Crystal; Symmetry; System; Theory; Remark; Result; experiment
SnSi₂; I4₁/amd, #141; +0.8% biaxial strain in the (110) plane; AM05; -; volume 24.7 Å³ per atom; -
NiPd₃Cu₄; P4/mmm, #123; -; r²SCAN; -; mean interband ε2 from 800 to 2500 nm 35; -
Fm-3m NaF(100) on Fm-3m BaSe(100), fit 2; -; -; r2SCAN+rVV10 with HSE06 band edges; -; "valence offset (film less substrate) -4.37 eV; conduction offset (film less substrate) 1.79 eV"; -
AcZnPO; P4/nmm; (100) surface, 14.3 Å film; GGA-PBEsol; -; surface electron affinity 2.96 eV; -
a-Te₀.₃₂Se₀.₂₄Sb₀.₂₂S₀.₂₂; -; -; r2SCAN+rVV10; a learned potential made the glass; "density 5.007 g/cm³; Young's modulus 19.8 GPa; mean bond length 2.617 Å; formation energy -0.0510 eV/atom"; -
WC-type NbN; -; -3% uniaxial strain along [11-20]; HSEsol; -; lowest optical phonon at the zone centre (negative if imaginary) 557.7 cm⁻¹; -
RbNaPuBr6; P-31c; -; r2SCAN+rVV10; -; volume 37.3 Å³ per atom; -
BaNb2O6; C2/m; at 300 K; r²SCAN; -; "lattice thermal conductivity within one 100 nm grain (a) 2.1 W/(m K); lattice thermal conductivity within one 100 nm grain (b) 4.1 W/(m K); lattice thermal conductivity within one 100 nm grain (c) 1.6 W/(m K)"; -
LiMgH3; R3c; -; r²SCAN; -; "mean energy to give off all its H2 1.08 eV per molecule; mass that it can give off as H2 8.82 %"; -
rhombohedral Bi₂Te₃; -; bismuth-site tin; r2SCAN+rVV10 with HSE06 band edges; further charges may be stable; "transition level above valence band (0/-1) 0.08 eV; transition level below conduction band (0/-1) 0.78 eV"; -
Sc₃HfCd₄; P4/mmm, #123; on the lattice of Sc3HfZn4; GGA-PBEsol; -; bulk modulus 162 GPa; -
Y(NH₃)(BH₄)₃; Cmc2₁, #36; free carriers (electrons); HSE06 with spin–orbit coupling; -; "Seebeck coefficient at 600 K (doping 1e+18 per cm³) -633 μV/K; Seebeck coefficient at 600 K (doping 1e+19 per cm³) -435 μV/K; Seebeck coefficient at 600 K (doping 1e+20 per cm³) -239 μV/K; Seebeck coefficient at 600 K (doping 1e+21 per cm³) -62 μV/K"; -
NaSbS₂; C2/m, #12; -; HSE06+D3; -; volume 21.6 Å³ per atom; NaSbS2 (P-1): volume 23.95 Å³/atom (diffraction)
CaV₂O₆ (2 0 1̄); C2/m, #12; O termination above V; r²SCAN; -; calculated gap at face 2.83 eV; -
Sr3RuO6; R-3; at 600 K; r²SCAN; -; "median free path (heat carriers) 25 nm; median speed (heat carriers) 2.7 km/s; median lifetime (heat carriers) 8.9 ps"; -
Ta₂Pt; I4/mmm, #139; -; r²SCAN; -; "lattice constant a 2.825 Å; lattice constant c 12.72 Å; density 18.22 g/cm³; mean distance to the nearest neighbour 2.825 Å"; -
Sc3Pt2In3; P-62m; -; r²SCAN; -; "reflectance (450 nm) 47 %; reflectance (550 nm) 56 %; reflectance (633 nm) 62 %; reflectance (650 nm) 63 %"; -
Sc4Co2CuGa; R-3m; -; r²SCAN; -; "absorption of a small sphere in water (400 to 700 nm) 17 μm²/μm³; absorption of a small sphere in water (700 to 1350 nm) 8.6 μm²/μm³"; -
PbZn₃SSe₃; Pmm2, #25; on the lattice of PbCd3SSe3; HSE; -; calculated smallest direct gap 1.982 eV; -
Al₂HfSe₅; C2/m, #12; -; r2SCAN+rVV10; -; "density 5.04 g/cm³; energy above competing phases 30 meV/atom; cohesive energy 4.63 eV/atom"; -
La₃NiAl₃Si₂; P6̄2m, #189; -; r²SCAN; -; "electrons per atom (filled shells, Al 3p) 2.1; band centre from the Fermi level (filled shells, Al 3p) -2.99 eV; electrons per atom (filled shells, Si 3p) 2.9; band centre from the Fermi level (filled shells, Si 3p) -2.31 eV"; -
Cu10Sb3; P63/m; -; r²SCAN; -; calculated band gap with spin-orbit coupling 0.00 eV; -
ScTaB₄; P6/mmm, #191; -; r²SCAN; -; "interband ε2 (3 eV) 15; interband ε2 (5 eV) 8.6"; -
Cs2WO2S2; C2/c; -0.75% biaxial strain in the (001) plane; PET-OMat-S (machine-learned potential); -; "energy relative to the unstrained cell 0.196 meV/atom; mean in-plane stress, positive in tension -0.133 GPa"; -